Simulation summary

## AcTa2O6 in P4/mmm, #123
r²SCAN+rVV10 results
Drude plasma frequency for E ∥ a: 3.28 eV
Drude plasma frequency for E ∥ b: 3.28 eV
plasma frequency ω_p along c: 2.75 eV
maximum plasma frequency over all directions: 3.28 eV

## K2LiInAs2 in Cmce, interstitial As
r²SCAN+rVV10 with HSE06 band edges results
unpaired-spin count for q = +1: 0.00
unpaired-spin count for q = 0: 1
unpaired-spin count for q = -1: 0.00

## K3LiPa2S6 in C2/m
r²SCAN+rVV10 shifted to the HSE06 gap results
calculated absorption onset energy minus bandgap: 0.00 eV
direct absorption edge (α = 10 μm⁻¹): 4.73 eV
linear absorption coefficient (direct transitions, 589 nm): 0.00 per μm
ideal solar cell efficiency for a 0.5 μm thick absorber with direct absorption only: 13.8 %

## Na2CaThF8 in I-4m2
r²SCAN with spin–orbit coupling results
VB spin splitting: 0.00 meV
conduction-band spin splitting: 15 meV

## AuAgIn3Sn in Pmm2, #25, pressure: 4.5 GPa
PET-MAD-S 1.6 (machine-learned potential) results
remark: without LO-TO splitting
top zone-centre optical mode: 165 1/cm

## AlP in P42/mnm
r²SCAN+rVV10 results
ρ: 2.25 g/cc
signed distance to the hull of all other phases (positive above): 77 meV atom⁻¹
cohesive energy of the solid: 4.30 eV per atom
experiment: AlP (F-43m): cohesive energy 4.26 eV per atom; AlP (zincblende, F-43m): density 2.38 g/cm³

## NbMo in Pm-3m
DFT-r2SCAN results
volume: 16.7 A^3/atom

## Y3Au4Zn4 in Immm, #71
DFT-r2SCAN results
spectral width of the hyperbolic regime: 0.00 eV
interband ε_2 averaged over 800–2500 nm: 41

## Sr2Mg3Si4 in C2/m, #12
DFT-r2SCAN results
elastic stiffness constant C46: 3.0 GPa

## Ta2Nb4In3C3 in C2/c, #15
DFT-r2SCAN results
mean atoms-in-molecules (AIM) basin volume for Ta: 14.7 Å³
mean atoms-in-molecules (AIM) basin volume for Nb: 14.3 Å³
mean atoms-in-molecules (AIM) basin volume for In: 22.7 Å³
mean atoms-in-molecules (AIM) basin volume for C: 11.3 Å³

## TiPdZn in P63/mmc
DFT-r2SCAN results
bulk modulus K: 149 GPa

## Bi2(SO4)3 in C2/c, #15
DFT-r2SCAN results
main component V_zz of the EFG tensor at Bi: 12.5 ×10²¹ V/m²
quadrupole asymmetry parameter for bismuth: 0.13
unsigned quadrupole coupling constant (QCC) of Bi: 127 MHz
frequency of the uppermost Bi NQR line: 21.2 MHz

## Tl2NpO2Cl4 in C2/m, #12
r²SCAN+rVV10 results
energy separation to the next valence band of the same spin: 0.39 eV
energy separation between the spin-up and spin-down valence-band maxima: 0.31 eV

## Rh8Ir2Pt in C2/m
DFT-r2SCAN results
ρ × λ (worst axis): 5.20 ×10⁻¹⁶ Ω m²

## Cs2PdH6 in Fm-3m, #225
DFT-HSE06 results
ρ: 3.399 g/cc
mean NN distance: 1.988 Å
lattice constant a: 9.042 Å
⟨d_NN⟩ (Cs site, 12-fold coordination): 3.259 Å

## HfPb2GeO8 in Cmm2, #35
DFT-r2SCAN results
ρ: 8.868 g/cc
mean NN distance: 1.993 Å
lattice constant a: 6.769 Å
b-axis lattice constant: 6.776 Å
c lattice constant: 6.479 Å
⟨d_NN⟩ (Pb site, 6-fold coordination): 2.170 Å

## Mg6Pt in Cmcm, (221) surface
DFT-r2SCAN results
electron work function: 3.67 eV

## C15 TiFe2
DFT-r2SCAN results
volume: 13.3 A^3/atom
experiment: TiFe2 (P63/mmc): volume 12.89 Å³/atom (diffraction)

## Zr2Cu2Si3 in Cmcm, #63
DFT-r2SCAN results
ε_1 at 633 nm: 8.6
imaginary dielectric function ε_2(633 nm): 23

## KSbO3 in R-3
DFT-r2SCAN results
r2SCAN-BTE κ_l ∥ a at room temperature: 8.13 W/mK
b-axis κ_l at room temperature obtained by solving the BTE with the r²SCAN functional: 8.13 W/mK
κ_L along c at room temperature (r2SCAN-BTE): 2.73 W/mK
r2SCAN BTE mean free path Λ_50 at 50% thermal conductivity accumulation at room temperature: 36.4 nm
isotopically pure average lattice thermal conductivity at room temperature (r2SCAN, BTE): 6.36 W/mK
four-phonon contribution to the total scattering rate of heat-carrying phonons at room temperature (r2SCAN): 5.7 %

## K2Ag2ZrTe4 in C222, #21
DFT-r2SCAN results
hole effective mass (harmonic mean over directions): 0.665 m_e
Voigt–Reuss–Hill shear modulus: 7.52 GPa
Hill Young's modulus E_H: 20.12 GPa
Poisson's ratio (Hill): 0.338
longitudinal sound speed in the polycrystalline material: 2.521 km/s
transverse elastic wave velocity in the polycrystal: 1.248 km/s

## Sc4Au3Al in R-3m
DFT-r2SCAN results
electronic density of states at the Fermi level N(E_F): 0.56 per eV per atom

## Pb3Sn2Se2Te3 in C2/m, #12
DFT-HSE06 results
ΔH_f: -0.43 eV per atom

## C3H9AlCl3P in P21/m
r²SCAN+rVV10 results
phonon cutoff frequency: 3141 1/cm
average phonon frequency ⟨ω⟩: 1033 1/cm
T_D derived from the average phonon frequency: 1982 K
widest gap in the phonon density of states: 1559 1/cm
zero-point energy correction: 192.2 meV atom⁻¹
specific heat at constant volume at 298 K: 0.991 J/(g K)

## Ba2CuAu3As4 in P-4m2, #115
DFT-r2SCAN results
nearest-neighbour Au–As distance: 2.64 Å
nearest-neighbour Cu–As distance: 2.66 Å
nearest-neighbour Ba–Cu distance: 3.46 Å

## Ru4RhGa5 in P4/mmm, #123
DFT-r2SCAN results
ε″ (interband, 3 eV): 12
ε″ (interband, 5 eV): 5.5

## Y4B3C4 in P-1
DFT-r2SCAN results
shear modulus G: 51.6 GPa
modulus of elasticity: 133 GPa
Poisson's ratio: 0.29
ρ: 4.73 g/cc
K: 101 GPa
universal anisotropy index A^U: 4.6

## cubic perovskite SrNiO3
r²SCAN+U results
volume: 11.3 A^3/atom

## Y2Co2AlSn3 in Cm, #8
DFT-r2SCAN results
net magnetization: 0.00 μB/atom

## Mg2MnTi3S8 in R-3m
DFT-r2SCAN results
Mn 3d contribution to N(E_F) in states per eV per Mn atom: 0.019
Ti 3d contribution to N(E_F) in states per eV per Ti atom: 1.26
S 3p contribution to N(E_F) in states per eV per S atom: 0.080

## Mn5Si3-type Y5Si3
DFT-r2SCAN results
ρ: 4.43 g/cc
signed distance to the hull of all other phases (positive above): -54 meV atom⁻¹
cohesive energy of the solid: 5.11 eV per atom
density of states at the Fermi level: 0.51 per eV per atom
experiment: density 4.514 g/cm³ (X-ray)

## (100)-oriented La2YSi2 surface in P4/mbm, #127, outermost layer half a layer of Y, subsurface Si
DFT-r2SCAN results
mean of the two principal surface stresses (tension positive): 0.8 N/m